Simulation summary

When VPt6Zn (P4/mmm) is calculated with DFT (r2SCAN), the bulk modulus is 246 GPa.
When RbUO2(NO3)3 (R-3c) is calculated with DFT (r2SCAN), the bulk modulus is 13 GPa.
When Rh5Al6 (Immm, #71) is calculated with DFT (r2SCAN), the bulk modulus is 185 GPa.
When HfZr6Ti2 (P6/mmm) is calculated with DFT (r2SCAN), the bulk modulus is 102 GPa.
We ran r2SCAN+U on SrFe4O8 (P-1) and found that its bulk modulus is 87 GPa.
When CO2 (Pa-3) is calculated with r2SCAN+rVV10, the bulk modulus is 13 GPa. Measurements on it find a bulk modulus of 8 GPa (from measured speeds of sound).
When Cu2In (Fd-3m, #227) is calculated with DFT (r2SCAN), the bulk modulus is 120 GPa.
We ran DFT (r2SCAN) on Mn3FeIr2 (Amm2, #38) and found that its bulk modulus is 168 GPa.